Calculated properties

Task: estimate the r²SCAN result for Y₇Zr [Fm-3m].
Answer: Y 4d PDOS per atom integrated over occupied states 2.1, barycentre of the filled part of the Y 4d band referenced to the Fermi energy -0.99 eV, Zr 4d PDOS per atom integrated over occupied states 2.9 and barycentre of the filled part of the Zr 4d band referenced to the Fermi energy -0.94 eV

Task: estimate the r2SCAN+rVV10 result for CaMn2Sb2 [P-3m1].
Answer: single-crystal elastic constant C11 88.4 GPa, single-crystal elastic constant C12 31.3 GPa, single-crystal elastic constant C13 28.7 GPa, single-crystal elastic constant C33 81.5 GPa, single-crystal elastic constant C44 29.7 GPa and single-crystal elastic constant C14 8.7 GPa

Task: estimate the r2SCAN+U result for GaCrO3 [C2/c] (at 300 K).
Answer: wavenumber below which vibrational modes carry 50% of the heat current 75 cm^-1 and wavenumber below which vibrational modes carry 90% of the heat current 192 cm^-1

Task: estimate the r2SCAN+rVV10 with HSE06 band edges result for Fm-3m Au(111) on Cmcm La3TaO7(110) (remark: this method failed a lab check: a barrier's change between two metals on one substrate).
Answer: electron barrier height 3.07 eV and hole barrier height 1.86 eV

Task: estimate the r²SCAN result for CuSO₄(101) surface [P-42c] (3.9 Å film).
Answer: E_vac − E_CBM 6.7 eV

Task: estimate the r²SCAN result for ordered Sr₀.₅Ca₀.₅TiN₂ [P4mm].
Answer: vibrational Helmholtz free energy at 50 K 66 meV atom⁻¹, vibrational Helmholtz free energy at 100 K 65 meV atom⁻¹, vibrational Helmholtz free energy at 200 K 56 meV atom⁻¹, vibrational Helmholtz free energy at 298 K 39 meV atom⁻¹, vibrational Helmholtz free energy at 600 K -49 meV atom⁻¹ and vibrational Helmholtz free energy at 1000 K -220 meV atom⁻¹

Q: What does rVV10 give for TiMn2 [P63/mmc]?
A: The V/N is 13 Å3/atom.
Experimentally, it has a volume of 13.27 Å³/atom (diffraction).

Task: estimate the r2SCAN with HSE06 band edges result for As on Al's site in AlAsO4 [P3121] (in the growth that favours it most) (remark: further charges may be stable).
Answer: defect formation energy of the +2 charge state for EF at the valence band edge -3.85 eV, defect formation energy of the +1 charge state for EF at the valence band edge -1.31 eV and defect formation energy of the 0 charge state for EF at the valence band edge 1.21 eV

Q: What does r²SCAN give for Zr₂Cu [C2/m]?
A: The Zr-4d N(EF) per eV per Zr atom is 1.05 and the Cu-3d N(EF) per eV per Cu atom is 0.12.

Q: What does GGA-PBEsol give for Y₂AlSi₂ [Immm] (+0.5% biaxial strain in the (001) plane)?
A: The calculated energy band gap is 0.0 eV.

Task: estimate the r2SCAN+rVV10 with HSE06 band edges result for F replacing Se (F_Se) in Cd₃Se₂S [Cc] (site 4a at 0.38 0.25 0.63, in the growth that favours it most).
Answer: defect formation energy E^f for a mid-gap Fermi level 0.70 eV

Task: estimate the HSE06+SOC result for holes in Ag2SiTe2Se [Cmc21].
Answer: 300 K Seebeck coefficient when doped to 1e+18 carriers per cubic centimeter 493 uV/K, 300 K Seebeck coefficient when doped to 1e+19 carriers per cubic centimeter 299 uV/K, 300 K Seebeck coefficient when doped to 1e+20 carriers per cubic centimeter 130 uV/K and 300 K Seebeck coefficient when doped to 1e+21 carriers per cubic centimeter 44 uV/K

Q: What does diffusion Monte Carlo on cohesion (with LDA's fixed nodes, against r2SCAN) give for BaSr₂MgSi₂O₈ [P-3m1]?
A: The diffusion Monte Carlo correction to the cohesive energy is -0.04 eV/atom.

Task: estimate the r²SCAN result for ordered Sr₀.₅Ca₀.₅Au₂ [P6/mmm].
Answer: electric field gradient Vzz at Sr -0.97 ×10²¹ V/m², EFG asymmetry parameter η at the Sr site 0.00, magnitude of CQ(Sr) 7.15 MHz, max. NQR freq. (Sr) 1.19 MHz, electric field gradient Vzz at Ca 0.70 ×10²¹ V/m² and EFG asymmetry parameter η at the Ca site 0.00

Q: What does r²SCAN give for Sc₂CoAu [P4/mmm]?
A: The optical dielectric constant (real part, 633 nm) is 1.2 and the absorptive part ε2 of the complex permittivity for 633 nm light is 12.

Q: What does GFN1-xTB (tight binding) give for anatase TiO₂ [I4₁/amd]?
A: The V/N is 10 Å3/atom.
When TiO2 (I41/amd) is measured, the volume is 11.36 Å³/atom (diffraction).

Task: estimate the r²SCAN result for Ag₆MgS₄ [P4₂/nmc].
Answer: formation energy -0.4 eV/atom

Q: What does r²SCAN give for Li₄AgNiO₃ [P4/mmm]?
A: The density is 4.33 g/cm3, the ΔE vs. competing phases is 177 meV atom⁻¹, the cohesive energy of the solid is 3.90 eV/atom and the electronic DOS g(EF) is 0.17 per eV per atom.

Task: estimate the r2SCAN+rVV10 result for 1T-NbS₂ [P-3m1].
Answer: unscreened Drude plasma energy 4.46 eV, unscreened plasma energy (minimum over polarisation directions) 2.02 eV, lowest plasmon energy 21.42 eV, negative of the ratio of the real to the imaginary part of the permittivity at 633 nm 0.11 and αs (opaque sample) 57 %

Q: What does r2SCAN+rVV10 give for C₁₀H₈CdN₂O₄S [P-42₁m]?
A: The energy spacing of the two uppermost valence bands is 0.00 eV.

Task: estimate the r²SCAN result for Sr₂CaLaPt [P4/mmm].
Answer: magnitude of CQ(Ca) 0.903 MHz, max. NQR freq. (Ca) 0.193 MHz and EFG asymmetry parameter η at the La site 0.00

Task: estimate the r2SCAN with HSE06 band edges result for a Ni-on-Ca antisite defect (Ni_Ca) in Ca₄NiO₆ [R-3c] (site 6a at 0 0 0.25) (remark: further charges may be stable).
Answer: lattice reorganization energy λ (h⁺ capture, initial q = 0) 0.73 eV, average vibrational quantum for hole capture by a center of charge 0 40 meV and photoluminescence linewidth at room temperature for recombination of a valence-band hole with the defect in charge state 0 0.50 eV

Q: What does r²SCAN give for ordered LaNi₂Sb₀.₅P₁.₅ [P-4m2]?
A: The electric field gradient Vzz at La is 4.28 ×10²¹ V/m², the EFG asymmetry parameter η at the La site is 0.47, the magnitude of CQ(La) is 21.3 MHz, the max. NQR freq. (La) is 4.46 MHz, the electric field gradient Vzz at Sb is -25.9 ×10²¹ V/m² and the EFG asymmetry parameter η at the Sb site is 0.00.

Q: What does PBE0 give for La₃YO₆ [R-3]?
A: The formation energy is -3.6 eV/atom.

Task: estimate the r²SCAN result for Ti₂TaW₆ [C2/m].
Answer: CIELAB lightness 79, color coordinate a* 1, b* (CIELAB color) 3 and chroma (C*ab) 3

Task: estimate the r²SCAN result for LaGdCu₂O₂S₂ [P4mm].
Answer: calculated minimum direct energy gap 2.01 eV

Q: What does r²SCAN give for Y₂CoSi₃ [P6/mmm]?
A: The imaginary part of the interband dielectric function at 0.5 eV is 47, the imaginary part of the interband dielectric function at 0.75 eV is 35, the imaginary part of the interband dielectric function at 1 eV is 23, the imaginary part of the interband dielectric function at 1.25 eV is 16, the imaginary part of the interband dielectric function at 1.5 eV is 17 and the imaginary part of the interband dielectric function at 2 eV is 14.

Task: estimate the r²SCAN result for SrAu₂ [Fd-3m].
Answer: formation energy -0.6 eV/atom

Q: What does r2SCAN+rVV10 give for C10H10O4 [P-1]?
A: The E above hull is 326 meV atom⁻¹, the cohesive energy of the solid is 4.89 eV/atom and the density is 1.43 g/cm3.

Task: estimate the HISS result for PdCo₂Sn₄ [C2/m].
Answer: DOS near EF (about ±0.2 eV) 0.337 states/eV per atom

Task: estimate the r²SCAN result for NiCuAu [C2/m].
Answer: electric field gradient Vzz at Ni -3.15 ×10²¹ V/m², EFG asymmetry parameter η at the Ni site 0.06, magnitude of CQ(Ni) 12.4 MHz, max. NQR freq. (Ni) 6.18 MHz, electric field gradient Vzz at Cu 0.22 ×10²¹ V/m² and EFG asymmetry parameter η at the Cu site 0.45

Q: What does r²SCAN give for CaCeN₂ [R-3m]?
A: The single-crystal elastic constant C11 is 260 GPa, the single-crystal elastic constant C12 is 95.7 GPa, the single-crystal elastic constant C13 is 68.5 GPa, the single-crystal elastic constant C33 is 214 GPa, the single-crystal elastic constant C44 is 61.5 GPa and the single-crystal elastic constant C14 is -14.8 GPa.